tetragonal AsNbO₅ (P4/n), at 600 K
functional: r2SCAN
cubic forces at classical thermal displacements percent of harmonic: 20
four phonon percent of heat carrying phonons scattering: 12
tunnelling percent of conductivity: 10

Sr2AlNbO6 (Fm-3m), Pb substituting for Al, 1 in 4
functional: PBEsol
substitution energy: 8.51 eV

tetragonal CaCu₂Zn₂ (I4/mmm)
functional: r2SCAN
volume: 17.4 Å³ per atom

monoclinic C₁₂H₈FeMoN₂O₄ (P2₁/m)
functional: r²SCAN+rVV10
hole mass (along b): 1.9 m_e
hole mass (at 13° from [101]): 7.8 m_e
hole mass (at 3° from [10−1]): 35 m_e

amorphous Ge₀.₂₃Sb₀.₁₈Te₀.₄₈Se₀.₁₁
functional: r²SCAN+rVV10
remark: a learned potential made the glass
density: 5.48 g/cm³

cubic MgY₇ (Fm3̄m)
functional: r2SCAN
interband ε2 (0.5 eV): 97
interband ε2 (0.75 eV): 46
interband ε2 (1 eV): 31
interband ε2 (1.25 eV): 31
interband ε2 (1.5 eV): 25
interband ε2 (2 eV): 13

MnTiVSe4 (Cm)
functional: r²SCAN+U
remark: without LO-TO splitting
highest zone-center phonon frequency: 309 cm⁻¹

Pt2PdIn (P4/mmm)
functional: r2SCAN
field gradient Vzz (Pd): -4.26 ×10²¹ V/m²
field gradient's asymmetry (Pd): 0.00
quadrupole coupling size (Pd): 68.0 MHz
highest NQR line (Pd): 20.4 MHz
field gradient Vzz (In): -1.47 ×10²¹ V/m²
field gradient's asymmetry (In): 0.00

LaAgO2 (P63/mmc)
functional: r2SCAN
calculated least direct gap slope with log volume: -3.91 eV
hydrostatic bulk modulus: 98.4 GPa

tetragonal ordered CoAl₀.₇₅Ga₀.₂₅ (P4/mmm), at 10 GPa
functional: AM05
density of states within about 0.2 eV of the Fermi level: 0.472 states/eV per atom

tetragonal AuBaPtSn₂ (P4/nmm)
functional: r2SCAN
reflectance (450 nm): 46 %
reflectance (550 nm): 58 %
reflectance (633 nm): 65 %
reflectance (650 nm): 65 %

triclinic InP₂Se₆Tl (P1̄)
functional: B3LYP
remark: it relaxed far from the starting structure
calculated band gap: 2.62 eV

Pb5Bi2Po2S6 (P-3m1)
functional: r²SCAN+rVV10
energy above hull: 2 meV/atom
cohesive energy: 3.46 eV/atom
density: 8.04 g/cm³
formation energy with spin-orbit coupling: -0.418 eV/atom

AlCTa₂ MAX phase(0001) surface (P6₃/mmc)
functional: learned potential, on a structure that it relaxed and DFT didn't
adsorption energy of H by a learned potential, on a structure that it relaxed and DFT didn't: -1.21 eV
adsorption energy of O by a learned potential, on a structure that it relaxed and DFT didn't: -2.59 eV
adsorption energy of H less that of O by a learned potential, on a structure that it relaxed and DFT didn't: 1.38 eV

TiMo2AlC2 (P63/mmc)
functional: r2SCAN
lattice constant a: 2.988 Å
lattice constant c: 18.74 Å
measured: a = 2.997, c = 18.661 Å (powder XRD)

cubic MoN₂Sc (F4̄3m)
functional: r2SCAN
calculated least direct gap: 1.19 eV

SrCu2 (I41/amd)
functional: vdW-DF-C09
density of states within about 0.2 eV of the Fermi level: 0.412 states/eV per atom

antiperovskite CSc₃Sn
functional: r2SCAN
absorption of a small sphere in water (400 to 700 nm): 12 μm²/μm³
absorption of a small sphere in water (700 to 1350 nm): 3.2 μm²/μm³

rhombohedral AgAsS₂ (R3̄)
functional: a search for surface states (r²SCAN+rVV10)
remark: may differ on a face or cut of like energy
calculated reach of empty surface states into the gap: 0.00 eV
calculated reach of filled surface states into the gap: 0.18 eV
calculated part of the gap that surface states fill: 0.18 eV

monoclinic Hf₂In₆LaZn₃ (C2/m)
functional: WC
density of states within about 0.4 eV of the Fermi level: 0.379 states/eV per atom

orthorhombic Ac₂ClI₂N (Ibam)
functional: r²SCAN+rVV10
rms displacement along one axis at 0 K (Ac): 0.032 Å
rms displacement along one axis at 0 K (N): 0.058 Å
rms displacement along one axis at 0 K (I): 0.045 Å
rms displacement along one axis at 0 K (Cl): 0.054 Å

C2/c ZrMo₂O₈ (001) covered by Fm3̄m MgSe (100)
functional: r²SCAN+rVV10 with HSE06 band edges
valence offset (film less substrate): 3.18 eV
conduction offset (film less substrate): 1.38 eV

NpOCl3 (P42/mnm)
functional: r²SCAN+rVV10
electron mass (along c): 2.5 m_e

CdBeTe2 (I-42d), In on Cd's site, in the growth that favours it most
functional: r²SCAN+rVV10 with HSE06 band edges
formation energy with Fermi level in mid gap: 0.67 eV

film of Fm3̄m Rh (100) on I4/mmm Sr₃Ti₂O₇ (001)
functional: r²SCAN+rVV10 with HSE06 band edges
remark: this method failed a lab check: a barrier's change between two metals on one substrate
electron barrier: 0.661 eV
hole barrier: 2.79 eV

rhombohedral cadmium(II) selenide (R3m), -3% uniaxial strain along [1-100]
functional: PBEsol
energy relative to the unstrained cell: 3.319 meV/atom
uniaxial stress, positive in tension: -1.213 GPa

monoclinic K₄(H₂P₂O₇)₂·H₂O (C2/c), vacancy on the O sublattice, site 4e at 0 0.5 0.25, in the growth that favours it most
functional: r²SCAN with HSE06 band edges
remark: further charges may be stable
formation energy with Fermi level in mid gap: 1.15 eV

tetragonal scheelite bismuth vanadium tetraoxide
functional: r²SCAN+D3
formation energy: -2.13 eV per atom

monoclinic BaInKP₂ (C2/m)
functional: r²SCAN+rVV10
density: 3.86 g/cm³
cohesive energy: 3.38 eV/atom

ordered Hf₀.₅Zr₀.₅O₂ (Pc), Sc–W complex (Sc_Hf–W_Hf), an ordered alloy
functional: r2SCAN
transition level above valence band (+2/+1): -0.16 eV
transition level above valence band (+1/0): 2.65 eV
transition level above valence band (0/-1): 2.96 eV
transition level above valence band (-1/-2): 4.11 eV

Co3Zn4 (I4/mmm)
functional: r2SCAN
wavelength (dip in reflectance): 400 nm
reflectance (dip in reflectance): 50 %

tetragonal CuMnNiO₄(110) surface (P4₁22)
functional: r²SCAN+U
surface energy: 1.14 J/m²